First-principles data

r²SCAN+U predicts that Mn(PO4)F in P-1 has a manganese phonon band centre of 348 cm^-1, a phosphorus phonon band centre of 620 cm^-1, an oxygen phonon band centre of 523 cm^-1 and a fluorine phonon band centre of 344 cm^-1.
MACE-MPA-0 (machine-learned potential) predicts that TaCo3 in I4/mmm has a volume per atom of 12 Å3/atom. As measured, TaCo3 (Pm-3m) has a volume of 12.36 Å³/atom (diffraction).
r²SCAN+U predicts that MgMn2SnO6 in R3 has a total magnetic moment per atom of 0.8 μB/atom.
r²SCAN + SOC gives electrons as charge carriers in Ca2AgScTe4 in P2/m (remark: The undoped crystal's own electrons and holes change the coefficient by 10 μV/K or more up to 10¹⁹ per cm³ at 600 K and up to 10²⁰ at 900 K, and the second set's often at heavier doping and lower temperature too. Those values hang on the gap, and on giving electrons and holes the same relaxation time. r2SCAN usually makes a gap too narrow. HSE06 gives these bands a gap of 0.77 eV) an absolute Seebeck coefficient S(T = 600 K) at doping level N = 1e+18 cm⁻³ of -99 uV/K, an absolute Seebeck coefficient S(T = 600 K) at doping level N = 1e+19 cm⁻³ of -326 uV/K, an absolute Seebeck coefficient S(T = 600 K) at doping level N = 1e+20 cm⁻³ of -184 uV/K and an absolute Seebeck coefficient S(T = 600 K) at doping level N = 1e+21 cm⁻³ of -49 uV/K.
MACE-MPA-0 (machine-learned potential) gives Fe2Mn5 in Immm a volume per atom of 11 Å3/atom.
r2SCAN predicts that Na in Im-3m has a rigidity modulus of 2.9 GPa, a Young's modulus E of 7.7 GPa, a lateral contraction ratio ν of 0.33, a mass density of 1.01 g cm⁻³, a bulk modulus of 7.7 GPa and a universal elastic anisotropy index of 7.0. As measured, it has a shear modulus of 2.53 GPa, a Young's modulus of 6.8 GPa (bcc), a Poisson's ratio of 0.361 (Voigt-Reuss-Hill average of measured elastic constants), a density of 0.97 g/cm³ (bcc) and a bulk modulus of 6.8 GPa (experimental value quoted from Kittel's table).
r2SCAN predicts that Ba4CuAu in P21/c has a 5d-projected local density of states at the Fermi level per eV per barium atom of 0.91, a 3d-projected local density of states at the Fermi level per eV per copper atom of 0.029 and a 5d-projected local density of states at the Fermi level per eV per gold atom of 0.025.
r2SCAN predicts that Sr2Pd4AsP3 in P-4m2 has a formation energy per atom of -0.8 eV/atom.
r2SCAN predicts that Hf2Pt2AlSb in I-42d has a m*_DOS (electrons) of 0.83 mₑ, an effective density of states at the conduction band edge at room temperature of 1.9e+19 per cm³, an energy separation between the two lowest conduction bands of 0.02 eV, an effective hole mass of 1.1 mₑ, a m*_DOS,h of 4.9 mₑ and a N_V (300 K) of 2.8e+20 per cm³.
r2SCAN predicts that Yb2ZnSe4 (111) in Fd-3m has a surface formation energy of 0.6 J/m².
HSE06 + SOC predicts that the ZnO/Mg0.3125Cd0.1875Zn0.5O heterojunction, coherently strained to (10−10)-oriented In0.3125Ga0.6875N (remark: this method failed a lab check: barrier for holes) has a ΔE_v (ZnO relative to Mg0.3125Cd0.1875Zn0.5O) of 0.232 eV.
HSE06 predicts that the H(i)-H(i) complex in diamond (carbon) has a pair binding energy (energy cost of separating the pair) for E_F at the VBM of -0.48 eV, a pair binding energy (energy cost of separating the pair) for E_F at midgap of 2.59 eV, a pair binding energy (energy cost of separating the pair) for E_F at the CBM of -0.16 eV and a pair binding energy (energy cost of separating the pair) for neutral defects of 2.59 eV.
r²SCAN+rVV10 gives ZnReO3F3 in Pmn21 a volume per atom of 14 Å3/atom.
r2SCAN predicts that V2Pt9Al in P4/mmm has a largest magnetic moment from the spin density integrated over an atomic sphere of 1.42 μ_B.
r2SCAN gives V2Pd2N (0001) in R-3m a work function φ of 4.2 eV.
r²SCAN + SOC predicts that hole carriers in MgPTe3 in C2/m (remark: The undoped crystal's own electrons and holes change the coefficient by 10 μV/K or more up to 10¹⁸ per cm³ at 900 K, and the second set's often at heavier doping and lower temperature too. Those values hang on the gap, and on giving electrons and holes the same relaxation time. r2SCAN usually makes a gap too narrow. HSE06 gives these bands a gap of 1.44 eV) has an absolute Seebeck coefficient S(T = 300 K) at doping level N = 1e+18 cm⁻³ of 549 uV/K, an absolute Seebeck coefficient S(T = 300 K) at doping level N = 1e+19 cm⁻³ of 353 uV/K, an absolute Seebeck coefficient S(T = 300 K) at doping level N = 1e+20 cm⁻³ of 175 uV/K and an absolute Seebeck coefficient S(T = 300 K) at doping level N = 1e+21 cm⁻³ of 52 uV/K.